{"compound": "Y2HoCs3Se6", "space_group": "C2/m, monoclinic", "method": "r2SCAN+rVV10", "formation energy from the elements [eV atom⁻¹]": -2.04}
{"compound": "Sc4SrSi5O17", "space_group": "P2_1/m, monoclinic", "method": "r²SCAN", "elastic tensor component C44 [GPa]": 59.0, "elastic tensor component C55 [GPa]": 74.4, "elastic tensor component C66 [GPa]": 72.3, "elastic tensor component C15 [GPa]": 8.0, "elastic tensor component C25 [GPa]": 22.1, "elastic tensor component C35 [GPa]": -9.3}
{"compound": "Li3Y3MnS8", "space_group": "R-3m", "method": "r²SCAN", "in-plane (ab) hole effective mass [m0]": 2.0, "effective mass of holes in the c direction [m0]": 0.62}
{"compound": "ZrSnSeS3", "space_group": "Pmn21", "method": "r2SCAN+rVV10", "NN Zr–S separation [Å]": 2.54, "NN Sn–S separation [Å]": 2.58, "NN Sn–Se separation [Å]": 2.65}
{"compound": "Mg2VO3", "space_group": "Immm", "method": "r²SCAN", "formation energy from the elements [eV atom⁻¹]": -2.77}
{"compound": "WMg3N4", "space_group": "Pmn2_1, orthorhombic", "system": "interstitial W, growth conditions most conducive to defect formation", "method": "r2SCAN with HSE06 band edges", "defect formation energy at the valence band maximum (q = +3) [eV]": 0.39, "defect formation energy at the valence band maximum (q = +2) [eV]": 2.54, "defect formation energy at the valence band maximum (q = +1) [eV]": 5.22}
{"compound": "OsSr2KO5", "space_group": "Immm, orthorhombic", "method": "r²SCAN", "size of the spin moment per osmium atom with spin-orbit interaction included [Bohr magnetons]": 1.16}
{"compound": "CsP2IO8", "space_group": "C2/m, monoclinic", "method": "r2SCAN with spin–orbit coupling", "energy separation of the spin-split valence bands [meV]": 0.00, "valence-band spin-splitting coefficient α [eV Å]": 0.00, "spin splitting ΔCB [meV]": 0.00, "SOC-induced spin-splitting parameter α (conduction band) [eV Å]": 0.00}
{"compound": "BeZn3S4", "space_group": "R3m, rhombohedral", "system": "Ge at the S position", "method": "r2SCAN, against HSE06's band edges", "donor ionization energy ΔED from the conduction band edge [eV]": 2.80, "defect acceptor level above the valence band edge [eV]": 2.06, "energy separation between the deepest defect level and the nearest band edge [eV]": 1.77}
{"compound": "β-In0.25Ga1.75O3/β-Al1.25In0.5Ga0.25O3 on β-Al0.25Ga1.75O3(−201)", "method": "a dielectric-dependent hybrid with spin–orbit coupling", "conduction band offset of β-Al1.25In0.5Ga0.25O3 with respect to β-In0.25Ga1.75O3 [eV]": 0.644, "calculated energy gap of β-In0.25Ga1.75O3 [eV]": 4.90, "calculated energy gap of β-Al1.25In0.5Ga0.25O3 [eV]": 5.58}
{"compound": "BiMgK", "space_group": "P4/nmm, tetragonal", "experiment": "band gap 0.02 eV (single crystal, 5.2 K, scanning tunnelling spectroscopy)", "method": "HSE06", "calculated electronic band gap [eV]": 1.05}
{"compound": "ordered HgTe0.5Se0.5", "space_group": "R3m, rhombohedral", "method": "r2SCAN+rVV10", "elastic tensor component C11 [GPa]": 68.8, "elastic tensor component C12 [GPa]": 38.1, "elastic tensor component C13 [GPa]": 34.3, "elastic tensor component C33 [GPa]": 73.2, "elastic tensor component C44 [GPa]": 10.1, "elastic tensor component C14 [GPa]": -6.3}
{"compound": "Al3Ta2", "space_group": "Fdd2, orthorhombic", "method": "r²SCAN", "wavelength of the reflectance dip [nm]": 480, "reflectance at the dip [%]": 45}
{"compound": "tetragonal AgIn5Se8(001) with a cubic Ac(100) overlayer", "method": "r2SCAN+rVV10", "remark": "this method failed a lab check: work of separation", "work of interfacial separation [J/m²]": 3.01}
{"compound": "C10H6Br4Cl2CuN2", "space_group": "C2/c, monoclinic", "method": "r2SCAN+rVV10", "copper electric field gradient (Vzz) [×10²¹ V/m²]": -9.41, "EFG asymmetry parameter η at the Cu site": 0.56, "Cu NQCC (absolute value) [MHz]": 50.0, "highest pure quadrupole resonance frequency of copper [MHz]": 26.3, "nitrogen electric field gradient (Vzz) [×10²¹ V/m²]": -5.07, "EFG asymmetry parameter η at the N site": 0.26}
{"compound": "AlVSc2O6", "space_group": "R3, rhombohedral", "method": "PBEsol", "elastic modulus C13 [GPa]": 130.3, "elastic modulus C33 [GPa]": 252.9, "elastic modulus C44 [GPa]": 77.93, "largest local spin magnetic moment μ_spin [Bohr magnetons]": 1.492, "νH": 0.323}
{"compound": "Hf2LaBaO6", "space_group": "P4/mmm, tetragonal", "method": "MACE-MPA-0 (machine-learned potential)", "B0 [GPa]": 162}
{"compound": "Cu2Sr2TeSF2", "space_group": "P4mm, tetragonal", "method": "r²SCAN", "largest squared electromechanical coupling factor for thickness-shear vibration [%]": 0.1, "largest thin-film piezoelectric coefficient e31,f [C/m2]": 0.02, "maximum piezoelectric energy-harvesting figure of merit (FOM) [GPa]": 0}
{"compound": "La3RuI3", "space_group": "P21/m", "system": "holes", "method": "r2SCAN with spin–orbit coupling", "remark": "The undoped crystal's own electrons and holes change the coefficient by 10 μV/K or more up to 10²⁰ per cm³ at 300 K, up to 10²⁰ at 600 K and up to 10²¹ at 900 K, and the second set's often at heavier doping and lower temperature too. Those values hang on the overlap, and on giving electrons and holes the same relaxation time. r2SCAN can close a real gap. HSE06 gives these bands a gap of 0.14 eV", "S at carrier concentration 1e+18 cm⁻³ and T = 300 K [μV K⁻¹]": 8, "S at carrier concentration 1e+19 cm⁻³ and T = 300 K [μV K⁻¹]": 17, "S at carrier concentration 1e+20 cm⁻³ and T = 300 K [μV K⁻¹]": 81, "S at carrier concentration 1e+21 cm⁻³ and T = 300 K [μV K⁻¹]": 29}
{"compound": "alpha-Ti", "space_group": "P63/mmc", "method": "r²SCAN", "reflectivity for light of wavelength 450 nm [%]": 58, "reflectivity for light of wavelength 550 nm [%]": 60, "reflectivity for light of wavelength 633 nm [%]": 65, "reflectivity for light of wavelength 650 nm [%]": 64}
{"compound": "Sn2Sr6N", "space_group": "Fm-3m, cubic", "method": "r²SCAN", "shear modulus [GPa]": 27.2, "Young's modulus [GPa]": 63.2, "Poisson coefficient": 0.16, "ρ [g/cc]": 4.37, "inverse volume compressibility [GPa]": 31.2, "universal elastic anisotropy (AU)": 0.01}
{"compound": "TiNb2W2C5", "space_group": "R-3m", "method": "r²SCAN", "ρ [g/cc]": 10.37, "E_hull (compound itself excluded from the hull) [meV/atom]": 76, "cohesive energy per atom [eV atom⁻¹]": 7.62, "Fermi-level density of states [per eV per atom]": 0.24}
{"compound": "BiCaBa", "space_group": "P4/nmm, tetragonal", "method": "r2SCAN+rVV10", "reflectivity for light of wavelength 450 nm [%]": 39, "reflectivity for light of wavelength 550 nm [%]": 34, "reflectivity for light of wavelength 633 nm [%]": 30, "reflectivity for light of wavelength 650 nm [%]": 30}
{"compound": "Cu2GeSeS2", "space_group": "Imm2, orthorhombic", "method": "r²SCAN", "Ge NQCC (absolute value) [MHz]": 32.4, "highest pure quadrupole resonance frequency of germanium [MHz]": 5.27, "selenium electric field gradient (Vzz) [×10²¹ V/m²]": -30.6, "EFG asymmetry parameter η at the Se site": 0.51, "sulfur electric field gradient (Vzz) [×10²¹ V/m²]": 13.4, "EFG asymmetry parameter η at the S site": 0.02}